Simulation summary

## Fe-In-Sn compound Fe3InSn2 (P6/mmm)
DFT-r2SCAN results
log-log slope of magnetic moment versus volume: 0.92
bulk modulus under hydrostatic loading: 97.4 GPa

## lanthanum scandium telluride La2ScTe (Cmme)
DFT-PBEsol results
remark: without LO-TO splitting
ω_max(Γ): 176 cm^-1

## Y2Rh3ZnSi4 (P-4m2)
DFT-r2SCAN results
real part of the relative permittivity at 633 nm: -4.8
imaginary part of the dielectric constant at a wavelength of 633 nm: 11

## C11H14N2O3Pt (P-1)
r²SCAN+rVV10 results
avg. Bader vol. (N): 11.2 Å3
avg. Bader vol. (H): 6.2 Å3
avg. Bader vol. (Pt): 22.2 Å3
avg. Bader vol. (C): 9.3 Å3
avg. Bader vol. (O): 16.6 Å3

## CsPbMnCl6 (P1)
r²SCAN+U+rVV10 results
depth of the other spin channel's band edge below the valence band maximum: 0.50 eV
spin splitting between the conduction band edges: 2.42 eV

## GaBa3S4Br (Pnma)
r²SCAN+rVV10 shifted to the HSE06 gap results
zero-frequency electronic refractive index: 2.16
ion-clamped dielectric constant: 4.65
optical constant n at 589 nm: 2.23
double refraction at long wavelengths: 0.050
double refraction for 589 nm light: 0.054
V-number: 21

## Ag2CO3 (P21/m), Ni substituting for C, 1 in 6
DFT-HSE06 results
theoretical gap between the highest occupied and lowest unoccupied levels: 0.187 eV
maximum spin magnetic moment on a single atom: 1.993 μ_B

## lutetium silver silicide LuAgSi (P-62m)
DFT-r2SCAN results
intraband plasma frequency Ωp: 1.5 eV
root-mean-square Fermi velocity: 0.36 ×10⁶ m/s
ω_log: 15 meV
coupling-weighted RMS phonon energy: 22 meV
λ⟨ω²⟩: 62 meV²
phonon energy ħω where cumulative λ(ω) reaches λ/2: 13 meV

## rock-salt InN (Fm-3m), at 1 GPa
MACE-MPA-0 (machine-learned potential) results
volume: 12.9 Å³ per atom
lab value: InN (P63mc) at ambient pressure: volume 15.39 Å³/atom (diffraction)

## Ca3SbN (P6_3/mmc)
r²SCAN+rVV10 results
shear modulus of elasticity: 45 GPa
Young's modulus (Y): 106 GPa

## Ti3O5 (trititanium pentoxide) (P1)
r²SCAN+U results
shear modulus of elasticity: 65.6 GPa
Young's modulus (Y): 175 GPa
Poisson's coefficient ν: 0.34
theoretical density: 3.92 g/cm3
bulk modulus under hydrostatic loading: 179 GPa
universal anisotropy factor AU: 0.73
lab value: Ti3O5 (C2/m): density 4.24 g/cm³ (298 K)

## Au3AsS3 (R3c), 600 K
DFT-r2SCAN results
κL along a in a single 100 nm grain: 0.38 W/m-K
lattice thermal conductivity along the b axis within a single 100 nm grain: 0.38 W/m-K
intragrain lattice thermal conductivity along c for a grain size of 100 nm: 0.43 W/m-K

## SnHfS2Se2 (Cm)
rVV10 results
bulk modulus B0: 31 GPa

## Cd5O6H2 (P-3m1)
r²SCAN+rVV10 results
number of electrons in occupied 4d states per Cd atom: 9.9
VBM-referenced center of mass of the occupied Cd 4d partial DOS: -6.65 eV
number of electrons in occupied 2p states per O atom: 5.3
VBM-referenced center of mass of the occupied O 2p partial DOS: -2.55 eV
number of electrons in occupied 1s states per H atom: 0.3
VBM-referenced center of mass of the occupied H 1s partial DOS: -6.47 eV

## K3Ba2F8 (Cmmm)
DFT-r2SCAN results
magnetic moment: 0.08 μB/atom

## InTaP2O12S (Cc), Vac_O defect, 4a site (0.44, 0.45, 0.36), most favorable growth conditions for the defect
r²SCAN with HSE06 band edges results
remark: further charges may be stable
defect formation energy with EF halfway between the VBM and CBM: 1.34 eV

## cadmium beryllium telluride Cd3BeTe4 (I-42m), neutral Vac_Cd defect, μ_Cd at the Cd-rich limit
r²SCAN+rVV10 results
defect formation enthalpy ΔHf: 2.74 eV

## potassium silver osmium chloride KAg2OsCl8 (P-1)
r²SCAN+rVV10 shifted to the HSE06 gap results
theoretical onset–gap separation (E_onset − E_gap): 0.08 eV
photon energy at which the direct absorption coefficient reaches 10 μm⁻¹: 0.75 eV
direct absorption coefficient at 589 nm: 9.8 per μm
maximum theoretical PV efficiency for a 0.5-micrometer-thick absorber (direct absorption only): 16.5 %

## InGeTaO6 (P-31c)
r²SCAN + SOC results
hole-band spin splitting: 0.00 meV
spin-splitting parameter α of the valence band: 0.00 eV Å
spin-splitting energy ΔE (CB): 0.00 meV
spin-splitting strength α in the conduction band: 0.00 eV Å

## Gd3O4Cl (Cmcm)
r²SCAN shifted to the HSE06 gap results
zero-frequency electronic refractive index: 1.92
ion-clamped dielectric constant: 3.67
optical constant n at 589 nm: 1.95
double refraction at long wavelengths: 0.013
double refraction for 589 nm light: 0.015
V-number: 42

## hafnium titanium phosphide HfTiP (P-62m)
DFT-r2SCAN results
unit-cell edge length a: 6.770 Å
lattice constant c: 3.619 Å
theoretical density: 8.925 g/cm3
average nearest-neighbor distance: 2.584 Å

## thallium copper sulfide TlCu4S3 (P4/mmm), (001) surface
DFT-r2SCAN results
surface energy: 0.21 J/m^2

## La3PS6 (Cmc21)
r²SCAN+rVV10 results
formation energy per atom: -1.89 eV atom⁻¹

## cobalt gallium germanide CoGaGe (Pnma)
DFT-r2SCAN results
elastic tensor component C11: 248 GPa
elastic tensor component C12: 70.1 GPa
elastic tensor component C13: 115 GPa
elastic tensor component C22: 156 GPa
elastic tensor component C23: 90.1 GPa
elastic tensor component C33: 206 GPa

## CsAs4O6I (P6/mmm), 300 K
r²SCAN+rVV10 results
phonon frequency below which 50% of the heat is carried for a grain size of 100 nm: 113 cm^-1
phonon frequency below which 90% of the heat is carried for a grain size of 100 nm: 219 cm^-1

## Sc-Rh-Zn compound ScRhZn4 (F-43m), (110) surface, top layer half a layer of Zn, then ScRhZn2
DFT-r2SCAN results
change in distance of the outermost Zn atoms from the slab midplane on relaxation: -0.01 Å

## 3R-molybdenum ditelluride, Mo_i defect, defect formation energy minimized over growth conditions
r²SCAN+rVV10 with HSE06 band edges results
remark: further charges may be stable
formation energy in the +4 charge state with the Fermi level at the valence band maximum: 2.81 eV
formation energy in the +3 charge state with the Fermi level at the valence band maximum: 2.54 eV
formation energy in the +2 charge state with the Fermi level at the valence band maximum: 2.49 eV
formation energy in the +1 charge state with the Fermi level at the valence band maximum: 2.86 eV
formation energy in the 0 charge state with the Fermi level at the valence band maximum: 4.04 eV

## AlIn2NSb2 (P3m1)
PET-OMat-S (machine-learned potential) results
formation energy per atom: 0.06 eV atom⁻¹

## potassium tin telluride K2SnTe2 (Cmc2_1)
r²SCAN+rVV10 results
CB to CB+1 separation ΔE at the CBM k-point: 0.30 eV
minimum VB1–VB2 splitting over states near the VBM: 0.00 eV
lowest hole effective mass in any crystal direction: 0.91 m0
highest hole effective mass in any crystal direction: 2.38 m0
magnitude of the exchange splitting of the valence band edge: 0.00 eV
energy separation to the next band at the valence band maximum: 0.15 eV

## ordered Sr0.25Ca0.75 (C2/m)
DFT-r2SCAN results
elastic tensor component C44: 11.3 GPa
elastic tensor component C55: 9.1 GPa
elastic tensor component C66: 5.2 GPa
elastic tensor component C15: 2.1 GPa
elastic tensor component C25: 4.1 GPa
elastic tensor component C35: -6.0 GPa

## Ba8AsP3I4 (R-3m)
r²SCAN+rVV10 results
electric field gradient Vzz at As: 3.11 ×10²¹ V/m²
η of the EFG at As: 0.00
unsigned quadrupole coupling constant (QCC) of As: 23.4 MHz
highest nuclear quadrupole resonance frequency of arsenic: 11.7 MHz
electric field gradient Vzz at P: 1.22 ×10²¹ V/m²
η of the EFG at P: 0.14

## ordered MgSn0.5Si0.5As2 (I-4), Li_Mg defect, 2c site (0, 0.5, 0.25)
r²SCAN+rVV10 with HSE06 band edges results
transition level ε(0/-1) measured from the VBM: 0.10 eV
transition level ε(0/-1) measured down from the CBM: 1.79 eV